Calculated properties

revPBE gives antimonselite (antimony triselenide) (remark: it relaxed far from the starting structure) a volume of 41.1 Å³/atom. Experimentally, Sb2Se3 (Pnma) has a volume of 27.09 Å³/atom (diffraction). r²SCAN predicts that Al2S14SiY6 (No. 143) has a static dielectric constant of 16.0.